DFT results

When a Ta–vacancy defect pair (Ta_{Sn}–V_{Sn}) in rutile SnO2 is calculated with r2SCAN meta-GGA (remark: Ta_Sn–v_Sn can rearrange into a lower defect; v_Sn(-4) may not be converged; v_Sn can rearrange into a lower defect), the binding energy Eb for Ta_{Sn} (q = +1) + V_{Sn} (q = -4) -> (Ta_{Sn}-V_{Sn}) (q = -3) (energy cost of separating the pair) is 2.98 eV. We ran r2SCAN+rVV10 on Ba3As2P in P-62m and found that its frequency of the highest phonon mode is 417 cm-1, its average phonon frequency is 119 cm-1, its Debye temp. (from avg. phonon frequency) is 228 K, its largest phonon band gap is 193 cm-1, its energy of zero-point lattice vibrations is 22.1 meV atom⁻¹ and its specific heat cv at 298 K is 0.244 J/(g K). When TiMnCaN3 in C2/c is calculated with r2SCAN meta-GGA, the maximum atomic magnetic moment μ_max is 2.95 Bohr magnetons, the magnetization is 0.00 T and the ferromagnetic stabilization energy relative to the lowest competing magnetic order is -170 meV per magnetic atom. When SnTiCsCl6 in C2 is calculated with HSE06 hybrid DFT, the size of the largest magnetic moment inside any titanium atomic sphere is 0.82 Bohr magnetons. We ran HSE06 hybrid DFT on VB4 in Immm and found that its N(E) within ~0.2 eV of EF is 0.249 states/eV per atom, its shear modulus (VRH average) is 256.4 GPa, its Young's modulus (Voigt–Reuss–Hill average) is 587.0 GPa, its Poisson's ratio (Voigt–Reuss–Hill average) is 0.145, its vL (polycrystal) is 12.33 km/s and its polycrystalline shear wave velocity is 7.949 km/s. We ran r2SCAN meta-GGA on Rh3Ni in I4/mmm and found that its spectral extent of optical hyperbolicity is 0.00 eV and its average interband ε₂ between 800 and 2500 nm is 90. When the hexagonal Zr(0001)/rhombohedral BaSnF6(01-12) interface is calculated with r2SCAN+rVV10 with HSE06 band edges (remark: this method failed a lab check: a barrier's change between two metals on one substrate), the φBn is 0.392 eV and the φBp is 7.36 eV. We ran r2SCAN meta-GGA on Pt2NiMg8 in C2/m and found that its Fermi-level DOS including spin-orbit effects is 0.36 per eV per atom and its cohesive energy Ec including the spin-orbit interaction is 3.01 eV/atom. When PbCu2SiS4 in P3121 (elements: metals) is calculated with HSE06 hybrid DFT, the ΔE for the lowest-energy site swap of two unlike atoms is 1.36 eV. We ran HSE06 hybrid DFT on 1T-NiTe2 and found that its computed Eg is 0.00 eV. Measurements on NiTe2 (P-3m1) find a band gap of 0 eV (a metal, no gap). When ordered W0.5Mo0.5S2 in P-6m2 is calculated with r2SCAN+rVV10, the E above hull is 0.0 meV atom⁻¹, the E_coh per atom is 5.40 eV/atom, the mass density is 6.24 g/cm³ and the SOC-corrected formation energy is -0.941 eV/atom. When amorphous zirconium titanium aluminum oxide (Ti/(Zr+Ti+Al) = 0.23, Al/(Zr+Ti+Al) = 0.21) is calculated with r2SCAN+rVV10 (remark: a learned potential made the glass), the cv (harmonic, 500 K) is 0.647 J/(g K) and the cv (harmonic, 600 K) is 0.672 J/(g K).